Calculated properties

compound; symmetry; system; experimental value; method; remark; result
molybdenum sulfide selenide; P-3m1; v(Se) defect, in the growth environment that most promotes this defect; -; r²SCAN+rVV10 with HSE06 band edges; -; "E_f(q = 0, EF = E_VBM) 1.62 eV; E_f(q = -1, EF = E_VBM) 2.39 eV; E_f(q = -2, EF = E_VBM) 3.79 eV"
Ga2Al2N3As; Cmm2; -; -; MACE-MPA-0 (machine-learned potential); -; frequency of the lowest Γ-point optical mode (negative values denote imaginary frequencies) 109.3 1/cm
C₈H₂₀F₆N₄O₆PRh₂; P-1; -; -; r²SCAN+rVV10; -; "N 2p electron count per atom (filled states) 4.0; normalized first moment of the occupied N 2p projected density of states about the VBM -5.30 eV; H 1s electron count per atom (filled states) 0.5; normalized first moment of the occupied H 1s projected density of states about the VBM -6.29 eV; Rh 4d electron count per atom (filled states) 7.5; normalized first moment of the occupied Rh 4d projected density of states about the VBM -2.09 eV"
Sr₂SiF₈; C2/m; -; -; DD-PBE0; -; calculated direct band gap 12.54 eV
ZnSbSe; Pmn2₁; -; -; PBEsol; without LO-TO splitting; highest-frequency Γ mode without LO–TO splitting 203 1/cm
Y₂NiSn₃; Cm; -; -; r²SCAN; -; "ωp 2.76 eV; root-mean-square Fermi velocity 3.20 ×10⁵ m/s; product of resistivity and mean free path 22.0 ×10⁻¹⁶ Ω m²; smallest principal plasma frequency 2.52 eV; ωp,max 3.00 eV; resistivity–mean free path product along the best axis 17.2 ×10⁻¹⁶ Ω m²"
junction between GaSb and InP₁₋ₓSbₓ (x = 0.1875), coherently strained to (110)-oriented GaSb; -; -; -; HSE06+SOC; -; "conduction band discontinuity ΔEc (positive if higher in InP₀.₈₁₂₅Sb₀.₁₈₇₅) -0.646 eV; valence band discontinuity ΔEv (positive if higher in GaSb) 0.617 eV; calculated bandgap of GaSb 0.593 eV; calculated bandgap of InP₀.₈₁₂₅Sb₀.₁₈₇₅ 0.564 eV"
molybdenum tetrafluoride; P1; -; -; r²SCAN+U+rVV10; -; "Mo 4d electron count per atom (filled states) 3.4; normalized first moment of the occupied Mo 4d projected density of states about the VBM -4.02 eV; F 2p electron count per atom (filled states) 5.5; normalized first moment of the occupied F 2p projected density of states about the VBM -4.44 eV"
PbSe; Cm; at 300 K; -; r²SCAN+rVV10; -; "50% quantile of the κL-weighted phonon frequency distribution for a 100 nm grain size 28 1/cm; 90% quantile of the κL-weighted phonon frequency distribution for a 100 nm grain size 63 1/cm"
CsSnS3; P-1; -; density 3.78 g/cm³ (triclinic, single crystal, X-ray density); r²SCAN+rVV10; -; "D_calc 3.83 g/cm^3; formation energy ΔEcp relative to the most competing phases -13 meV atom⁻¹; atomisation energy per atom 3.55 eV atom⁻¹"
CaMg₄Si₂; P4₂/mnm; -; -; r²SCAN; -; "shortest Mg–Si distance 2.74 angstrom; shortest Ca–Si distance 3.26 angstrom"
NaY(SeO₄)₂; I-4; -; -; r²SCAN; -; static εr 10.4
copper(I) tetracyanoborate; P-43m; Si(N) defect; -; r²SCAN, against HSE06's band edges; -; "acceptor level above the VBM 2.52 eV; min(ET − EV, EC − ET) for the deepest defect level 2.31 eV; defect emission peak energy 2.22 eV; classical capture barrier 13.22 eV"
amorphous Si₅B₆₀N₂₇H₈ (at.%, ρ = 2.475 g/cm³); -; -; -; r²SCAN+rVV10; a learned potential made the glass; "Young's modulus 282.124 GPa; CN_avg 4.303; avg. bond length 1.679 angstrom; energy of formation ΔEf -0.365 eV atom⁻¹; scalar pressure 2.014 GPa"
CdAlBiSe; P3m1; -; -; G₀W₀@HSE06 with spin-orbit coupling; -; "E_inv (G0W0, negative for inverted bands) 0.01 eV; lasting inversion energy E_inv at the G_0W_0 level 0.01 eV"
(221)-oriented Ir₃Cu surface; Pm-3m; -; -; r²SCAN; -; vacuum work function 5.16 eV
Heusler Co₂MnGe(110)/cubic CdS(110) interface; -; -; -; r²SCAN+rVV10; this method failed a lab check: work of separation; work of separation W_sep 1.61 J/m²
arsenic trisulfide; P-1; under biaxial strain of -1% in the (001) plane; unstrained As2S3 (P-1): volume 24.42 Å³/atom (diffraction); rev-vdW-DF2; -; volume per atom 23.8 Å³/atom
SrGeS₂; Pm; temperature: 600 K; -; r²SCAN; -; "κph ∥ a 1.2 W/mK; κph ∥ b 1.5 W/mK; lattice thermal conductivity along the c axis 1.3 W/mK"
CaMn₂AsN; Cmcm; -; -; r²SCAN; -; formation energy -0.87 eV atom⁻¹
Au₂In₂BiSb; P-4m2; under biaxial strain of +2% in the (001) plane; -; PET-OMat-S (machine-learned potential); without LO-TO splitting; highest-frequency Γ mode without LO–TO splitting 120 1/cm
MgLuNO; Pmma; -; -; DD-r²SCANH; -; calculated direct band gap 3.274 eV
zircon-type hafnium silicate; -; v(O)–N(O) center; -; PBE0; -; "triple donor level (+3/+2) above Ev 1.31 eV; double donor level (+2/+1) above Ev 2.31 eV; transition level (+1/−1) above Ev 4.15 eV; transition level (−1/−3) above Ev 7.14 eV"
ScPt₉In₂; P4/mmm; -; -; r²SCAN; -; "magnitude of the In quadrupole coupling constant 13.2 MHz; highest NQR transition frequency for In 2.20 MHz"